PBEsol predicts that Ba2Ni3 in P-3m1 has a cell volume per atom of 27 Å^3/atom.
r2SCAN gives LiLaMg<sub>2</sub> in Cmcm a cell volume per atom of 26 Å^3/atom.
r2SCAN+D3(BJ) gives monoclinic Pt3SSe4Te in Cm a cell volume per atom of 21 Å^3/atom.
LDA predicts that CH5NO2 in Pc (at 3 GPa) has a cell volume per atom of 7 Å^3/atom.
BEEF-vdW predicts that Pb<sub>3</sub>SeTe<sub>2</sub> in Immm (+2% (001) biaxial strain) has a cell volume per atom of 36 Å^3/atom.
PBEsol predicts that MgCdGe in F-43m (+1.5% [111] uniaxial strain) has a cell volume per atom of 22 Å^3/atom.
MACE-MPA-0 (machine-learned potential) gives lithium oxide in P4<sub>2</sub>/mnm a cell volume per atom of 10 Å^3/atom. Experiment gives Li2O (Fm-3m) a volume of 8.19 Å³/atom (diffraction).
PBEsol predicts that LaAu<sub>2</sub>GaO<sub>4</sub> in C2/m has a cell volume per atom of 15 Å^3/atom.
r2SCAN gives Na<sub>3</sub>Tl(PO<sub>4</sub>)<sub>2</sub> in C2/m a cell volume per atom of 12 Å^3/atom.
r2SCAN gives TaNiRuPd in Pmmm a cell volume per atom of 14 Å^3/atom.
LDA gives NbNi in P4/mmm a cell volume per atom of 13 Å^3/atom.
r2SCAN predicts that BaTiSe3 in P63/mmc (+2% uniaxial strain along [0001]) has a cell volume per atom of 27 Å^3/atom.